BaSiN2O8 [C2/m] was studied in PBEsol, where its calculated energy band gap equals 3.28 eV. Within rigid-ion Morse (force field), NiAs-type barium oxide [P63/mmc] (ε_[1-100] = +2.4%, uniaxial) is found to have a softest optical mode frequency at q = 0 (negative if unstable) of 83.26 cm^-1. Antisite silver on the barium sublattice (AgBa) in barium silver oxide (BaAg2O2) [I41/amd] (reservoirs: phases into which the host would decompose) was studied in r2SCAN with HSE06 band edges (remark: further charges may be stable), where its ΔEf(q = -1) with the Fermi energy at the VBM equals 1.79 eV, its ΔEf(q = -2) with the Fermi energy at the VBM equals 4.76 eV and its ΔEf(q = -3) with the Fermi energy at the VBM equals 7.57 eV. thallium yttrium protactinium telluride (Tl4Y3PaTe8) [R-3m] was studied in r2SCAN+rVV10, where its cell volume per atom equals 34.4 Å³/atom. Within r2SCAN shifted to the HSE06 gap, CsPaV2O7 [P4/mmm] is found to have a calculated optical absorption onset relative to Eg of 0.28 eV, a direct absorption onset at α = 10 μm⁻¹ of 2.65 eV, an optical absorption coefficient for vertical transitions at a wavelength of 589 nm of 0.00 per μm and an ideal solar cell efficiency for a 0.5 μm thick absorber with direct absorption only of 11.6 %. Within r2SCAN, calcium manganese copper arsenide (Ca3Mn2Cu2As4) [P-3m1] is found to have a minimum copper–arsenic bond distance d_min of 2.41 angstrom, a minimum manganese–arsenic bond distance d_min of 2.52 angstrom and a minimum calcium–arsenic bond distance d_min of 3.02 angstrom. Heusler alloy TiRu2Ge was studied in r2SCAN, where its polycrystalline longitudinal sound velocity equals 6.622 km s⁻¹, its polycrystalline transverse sound velocity equals 3.686 km s⁻¹ and its Debye temperature from elastic constants equals 509.4 K. Experiment gives it a Debye temperature of 487 K (polycrystal, calorimetric, low-temperature heat capacity). tungsten molybdenum sulfide (W2MoS6) [P3m1] was studied in r2SCAN and r2SCAN+rVV10, where its highest linear electro-optical (Pockels) coefficient equals 0.06 pm/V, its maximum electro-optic figure of merit n³r equals 2.18 pm/V and its maximum n³r/ε with ε along the applied field equals 0.25 pm/V.